DFT results

Ba<sub>2</sub>GdO<sub>6</sub>Sb in Fm-3m, #225
functional: PBEsol+U+SOC
calculated band gap: 3.81 eV
lab value: band gap = 4.46 eV (UV-Vis reflectance)

tetragonal CsN<sub>3</sub>
functional: MGGAC
calculated band gap: 4.99 eV

barium scandium copper selenide (BaScCuSe<sub>3</sub>) in P2<sub>1</sub>/m, #11, (010)-oriented surface, 4.0 Å thick layer
functional: HSEsol
calculated band gap: 3.07 eV

rubidium calcium rhodium oxide (Rb<sub>3</sub>Ca<sub>2</sub>RhO<sub>6</sub>) in C2/m, #12
functional: DFT-HSE06
calculated band gap: 1.65 eV